Simulation summary

monoclinic Ac4N2O3 (space group C2/m, no. 12) by HSE06 -> frequency of the lowest Γ-point optical mode (negative values denote imaginary frequencies) 49.18 cm^-1
Mg3Ni2Zn (space group Fd-3m) by r2SCAN -> absorptive part of the interband relative permittivity at 3 eV 13, absorptive part of the interband relative permittivity at 5 eV 3.4
monoclinic Na3BP2 (space group P21/c, no. 14), silicon incorporated on the boron sublattice (Si_{B}), at the defect's most favorable μ limit by r²SCAN with HSE06 band edges -> defect formation energy with EF halfway between the VBM and CBM 1.78 eV
cubic Pd7Cu (space group Fm-3m, no. 225), neutral copper monovacancy (V_{Cu}), 32-site supercell by HSE06 (remark: doubtful) -> density of states within about 0.4 eV of the Fermi energy 0.994 states/eV per atom
Ca3CrN4 (space group Pnma), electrons by r²SCAN + spin-orbit coupling -> Seebeck coefficient (1e+18 cm⁻³ doping, 300 K) -579 μV K⁻¹, Seebeck coefficient (1e+19 cm⁻³ doping, 300 K) -381 μV K⁻¹, Seebeck coefficient (1e+20 cm⁻³ doping, 300 K) -191 μV K⁻¹, Seebeck coefficient (1e+21 cm⁻³ doping, 300 K) -60 μV K⁻¹
cubic ZrIrCo4 (space group F-43m, no. 216), +1% strain applied along the [001] axis by PET-OMat-S (machine-learned potential) -> cell volume per atom 13.0 Å³ per atom
YHfN2 (space group R-3m) by r2SCAN -> cell volume per atom 12.9 Å³ per atom
monoclinic InAsS2Se2 (space group C2, no. 5) by HSE06 -> calculated Eg 2.34 eV
monoclinic AuSe2O5 (space group C2/c, no. 15) by r²SCAN+rVV10 shifted to the HSE06 gap -> refractive index in the long-wavelength limit 2.25, high-frequency dielectric constant ε∞ 5.07, n at 589 nm 3.09, optical birefringence (λ → ∞) 0.357, optical anisotropy Δn (589 nm) 2.308, optical absorption edge at 1 μm⁻¹ (direct transitions only) 1.99 eV
orthorhombic MgLaAlO4 (space group Aem2, no. 39) by r2SCAN -> density ρ 4.592 g/cm3, avg. NN distance rNN 1.900 Å, lattice parameter a 5.215 Å, unit-cell edge length b 5.568 Å, lattice parameter c 12.66 Å, average Al-site bond length (4 nearest neighbors) 1.795 Å
B2 EuCd by r2SCAN -> K0 34 GPa
tetragonal YZnAsO (space group P4/nmm, no. 129), arsenic monovacancy (V_{As}) by r²SCAN with HSE06 band edges (remark: further charges may be stable) -> E(+1/-1) - E_VBM 1.10 eV, E_CBM - E(+1/-1) 0.69 eV, E(-1/-2) - E_VBM 1.27 eV, E_CBM - E(-1/-2) 0.52 eV, E(-2/-3) - E_VBM 1.40 eV, E_CBM - E(-2/-3) 0.39 eV
monoclinic CaLa2FeO6 (space group C2/m, no. 12) by r²SCAN+U -> stiffness coefficient c11 230 GPa, stiffness coefficient c12 74.4 GPa, stiffness coefficient c13 94.6 GPa, stiffness coefficient c22 220 GPa, stiffness coefficient c23 113 GPa, stiffness coefficient c33 216 GPa
α-barium pentafluoroaluminate by r2SCAN -> stiffness coefficient c11 51.1 GPa, stiffness coefficient c12 39.6 GPa, stiffness coefficient c13 14.1 GPa, stiffness coefficient c22 85.6 GPa, stiffness coefficient c23 39.7 GPa, stiffness coefficient c33 133 GPa
tetragonal cobalt distannide (space group I4/mcm, no. 140), -2.25% strain applied along the [001] axis by r2SCAN -> lattice parameter a 6.347 Å, lattice parameter c 5.310 Å, density ρ 9.204 g/cm3, avg. NN distance rNN 2.694 Å, shortest Co–neighbor distance in the first coordination shell 2.655 Å, largest Co–ligand distance in the first coordination shell 2.713 Å [measured: unstrained CoSn2 (I4/mcm): a = 6.365, c = 5.457 Å (diffraction)]
rhombohedral CaCdHf2O6 (space group R-3, no. 148) by r2SCAN -> density ρ 7.55 g/cm3, formation energy ΔEcp relative to the most competing phases 25 meV per atom, energy of cohesion 6.49 eV per atom
orthorhombic calcium tungstate (space group Cmc21, no. 36) by r2SCAN (remark: signs depend on the cell's orientation) -> SHG tensor component d33 12.6 pm/V, SHG tensor component d32 6.45 pm/V, SHG tensor component d31 6.12 pm/V
TlSbO2 (space group C2/c), at 300 K by r²SCAN+rVV10 -> lattice thermal conductivity along the a axis 2.5 W m-1 K-1, b-axis lattice thermal conductivity 0.94 W m-1 K-1, lattice thermal conductivity along [001] 3.5 W m-1 K-1
TlNdSe2 (space group R-3m) by HSE06 -> undoped conductivity σ divided by scattering time τ at 900 K 0.00031 ×10¹⁸ per Ω m s
t-lanthanum niobate, interstitial hydrogen atom (H_{i}), at the defect's most favorable μ limit by r²SCAN with HSE06 band edges (remark: further charges may be stable) -> formation energy at the VBM for charge state +1 -1.90 eV, formation energy at the VBM for charge state 0 2.48 eV, formation energy at the VBM for charge state -1 6.01 eV
orthorhombic V3C (space group Cmcm, no. 63) by r2SCAN -> E_f -0.40 eV per atom
cubic MgYIr4 (space group F-43m, no. 216) by PBEsol -> K0 216 GPa
triclinic Sr14Nb6O29 (space group P1, no. 1), strontium monovacancy (V_{Sr}), at (0.62, 0.88, 0.24), Wyckoff 1a by r²SCAN with HSE06 band edges (remark: The perfect crystal gains by a distortion that a defect or a carrier set off in another calculation, so it is probably unstable at 0 K, and these numbers are for the undistorted form) -> FWHM at 300 K of the luminescence from electron capture by a centre of charge -1 0.81 eV
4H-SiC (space group P63mc), Li on C's site, site 2a at 0 0 0.19 by r²SCAN with HSE06 band edges (remark: further charges may be stable) -> 300 K emission peak width (FWHM) for capture of a VBM hole by the +1 charge state 0.48 eV